Simulation summary

Hf8S (P-62m) / DFT-r2SCAN / density ρ 12.94 g/cm^3 / decomposition energy ΔEd (compound minus competing phases) 120 meV atom⁻¹ / cohesive energy 6.31 eV atom⁻¹ / N(EF) 0.68 per eV per atom
NiCu5Zn (Cm) / DFT-r2SCAN / modulus of rigidity (G) 57.7 GPa / E-modulus 155 GPa / Poisson ratio 0.34 / density ρ 9.11 g/cm^3 / bulk modulus (K) 164 GPa / Ranganathan–Ostoja-Starzewski anisotropy index 1.9
CuCNS (P6_3mc) / DFT-HSE06 / calculated direct band gap 3.668 eV; vs lab value: CuCNS (rhombohedral beta-CuCNS, R3m): smallest direct gap = 3.84 eV (film, UV-vis absorption)
La5O2NS4 (C2/m), electrons / r2SCAN+SOC / thermoelectric power (TEP) at room temperature with doping of 1e+18 per cubic centimetre -538 μV K⁻¹ / thermoelectric power (TEP) at room temperature with doping of 1e+19 per cubic centimetre -342 μV K⁻¹ / thermoelectric power (TEP) at room temperature with doping of 1e+20 per cubic centimetre -164 μV K⁻¹ / thermoelectric power (TEP) at room temperature with doping of 1e+21 per cubic centimetre -44 μV K⁻¹
scandium monosilicide (ScSi) (Pnma), fixed TiSi cell / r2SCAN-L / DOS within ~0.2 eV of EF 0.521 states/eV per atom
CdHCl (P2_1/c) / r2SCAN+SOC / VB spin splitting 0.00 meV / valence-band spin-splitting strength αv 0.00 eV Å / conduction-band spin splitting 0.00 meV / conduction-band spin-splitting coefficient α 0.00 eV Å
ZnAu2Ag6 (C2/m) / DFT-r2SCAN / plasma energy 7.59 eV / Fermi velocity vF (rms) 11.9 ×10⁵ m/s / λ × ρ0 10.6 ×10⁻¹⁶ Ω m² / ħω_p,min 7.29 eV / maximum Drude plasma frequency 7.94 eV / resistivity scaling figure of merit ρλ for the best axis 9.10 ×10⁻¹⁶ Ω m²
BaPb3O4 (P-3m1), (0001) surface / the study of adsorption in HSE06 (starting from r2SCAN+rVV10's structures) (remark: at this coverage) / HSE06-calculated hydrogen adsorption energy ΔE_H -0.28 eV
MgLiH3 (R3c), sheared by +1.5% between the [11-20] and [1-100] axes / DFT-r2SCAN / average nearest-neighbor distance 1.916 Å / shortest center-to-vertex distance in the Li coordination polyhedron 1.919 Å / longest Li bond length in the first coordination shell 2.083 Å
AlCoSc (Pnma) / DFT-r2SCAN / ρλ along the worst axis 47.8 ×10⁻¹⁶ Ω m²
BiNa3Cl6 (R-3) / r2SCAN+rVV10 / calculated lowest direct bandgap including spin-orbit interaction 3.48 eV
Pb2SSe (Cmmm), point defect Sn_Pb (next to 2 S and 4 Se), x_Sn = 6.25% / LAK / calculated maximum gap around the Fermi energy 0.748 eV / calculated E_LUMO − E_HOMO 0.748 eV; vs lab value: undoped PbS0.5Se0.5 (alloy, Fm-3m): band gap = 0.33 eV (300 K)
MnNa2F5 (P2_1/c) / r2SCAN+U and HSE06 / highest LO frequency of the IR-active modes 669 cm-1
BIT (Bi4Ti3O12) (Pc), point defect H_i / DD-RSH-CAM / (+1/0) defect level above the top of the valence band 3.04 eV
Pb2Mg2Ba (P4/nmm), holes / r2SCAN+SOC (remark: The undoped crystal's own electrons and holes change the coefficient by 10 μV/K or more up to 10²¹ per cm³ at 300 K, up to 10²¹ at 600 K and up to 10²¹ at 900 K, and the second set's often at heavier doping and lower temperature too. Those values, of which some even have their sign reversed, hang on the overlap, and on giving electrons and holes the same relaxation time. r2SCAN can close a real gap. HSE06 gives these bands no gap) / thermoelectric power (TEP) at room temperature with doping of 1e+18 per cubic centimetre -20 μV K⁻¹ / thermoelectric power (TEP) at room temperature with doping of 1e+20 per cubic centimetre -25 μV K⁻¹ / thermoelectric power (TEP) at room temperature with doping of 1e+21 per cubic centimetre -58 μV K⁻¹
Al16CuAg15Se8S24 (1-32) (P1) / DFT-r2SCAN / surface formation energy 0.52 J/m²
A-type dipraseodymium trioxide (P-3m1), at 600 kelvin / DFT-r2SCAN / lattice component of thermal conductivity (κl) 2.5 W/(m·K) / isotopically pure lattice thermal conductivity 2.5 W/(m·K) / κ_lat (grain size 100 nm) 2.2 W/(m·K) / thermal diffusivity due to phonons 1.0 mm²/s / volumetric specific heat at constant volume 2.47 MJ/(m³ K) / heat-capacity-weighted anharmonic linewidth (% of frequency) 7.3
Sr2AcPaO6 (P21/c) / DFT-HSE06 / calculated energy gap 5.34 eV
PtCa2Ge3 (P6/mmm) / DFT-r2SCAN / N(EF) 0.23 per eV per atom
AgSrSi3 (I4mm), ε_biax = +2.4% in the (110) plane / DFT-HSE06 (remark: without LO-TO splitting) / highest phonon wavenumber at q = 0 (without LO–TO splitting) 345 cm-1
ReK2Br4F2 (C2/m) / r2SCAN+rVV10 / fluorine electric field gradient (Vzz) 10.5 ×10²¹ V/m² / asymmetry parameter η of the F EFG tensor 0.01
Zn2CuMgO4 (I-42m) / DFT-PBEsol / enthalpy of formation -1.44 eV atom⁻¹
Ca5Al5Bi (P-6m2) / DFT-r2SCAN / enthalpy of formation -0.48 eV atom⁻¹
cesium dichloroiodate (CsICl2) (R-3m) / r2SCAN+rVV10 / splitting of the top two valence bands 0.21 eV
AmB2F8 (C2/m) / DFT-r2SCAN / magnetization M 0.64 μ_B/atom
MnZnPbF6 (P-31c) / r2SCAN+U / Mn 3d orbital occupancy per atom 5.1 / VBM-referenced center of mass of the occupied Mn 3d partial DOS -1.77 eV / F 2p orbital occupancy per atom 5.7 / VBM-referenced center of mass of the occupied F 2p partial DOS -4.37 eV
SnCdCu2TeSe3 (Cm) / GW (G0W0 from HSE06) / quasiparticle residue at the top of the valence band 0.73 / quasi-particle pole strength at the conduction band bottom 0.77
Rh2Ba2Ge (C2/c) / DFT-r2SCAN / unscreened Drude plasma energy 2.62 eV / lowest principal unscreened plasma frequency 1.83 eV / lowest-energy plasmon 10.72 eV / solar-weighted absorptance of an optically thick sample 49 % / luminous transmittance T_lum for a 10 nm thin film 29 % / spectral extent of optical hyperbolicity 0.00 eV
NdTe2 (P4/nmm), electrons / r2SCAN+SOC (remark: The undoped crystal's own electrons and holes change the coefficient by 10 μV/K or more up to 10²⁰ per cm³ at 300 K, up to 10²¹ at 600 K and up to 10²¹ at 900 K, and the second set's often at heavier doping and lower temperature too. Those values, of which some even have their sign reversed, hang on the overlap, and on giving electrons and holes the same relaxation time. r2SCAN can close a real gap) / thermoelectric power (TEP) at 900 K with doping of 1e+18 per cubic centimetre 1 μV K⁻¹ / thermoelectric power (TEP) at 900 K with doping of 1e+19 per cubic centimetre 1 μV K⁻¹ / thermoelectric power (TEP) at 900 K with doping of 1e+20 per cubic centimetre 1 μV K⁻¹ / thermoelectric power (TEP) at 900 K with doping of 1e+21 per cubic centimetre 1 μV K⁻¹
Pt0.75Mo0.25Se2 (P-3m1), random alloy / DFT-HSE06 / calculated energy gap 0.53 eV
Ta3N5 (Cmcm), La on Ta's site, site 8f at 0 0.13 0.56 / r2SCAN with HSE06 band edges / 0–0 transition energy for hole capture starting from charge state +3 1.16 eV / reorganization energy for hole capture by the q = +3 defect 0.96 eV / ⟨ħω⟩ (h⁺ capture, initial q = +3) 85 meV / classical barrier ΔEb for non-radiative hole capture in the +3 charge state 0.01 eV
Ga3IrRu2 (P4/mmm) / DFT-r2SCAN / elastic tensor component C11 363 GPa / elastic tensor component C12 174 GPa / elastic tensor component C13 170 GPa / elastic tensor component C33 362 GPa / elastic tensor component C44 109 GPa / elastic tensor component C66 117 GPa